Simulation summary

compound & space group & functional & volume per atom [Å³ per atom] & experiment \\
\hline
Li$_{2}$CaSnS$_{4}$ & Pmn2$_{1}$, #31 & DFT (PBEsol) & 23 & - \\
K2ReH9 & R32 & r2SCAN meta-GGA & 14 & K2ReH9 (P-62m): volume 12.30 Å³/atom (diffraction) \\
rock-salt ScAs & Fm-3m, #225 & r2SCAN meta-GGA & 21 & volume 20.39 Å³/atom (diffraction) \\
LiHCl$_{2}$ & Pmn2$_{1}$, #31 & r2SCANh & 17 & - \\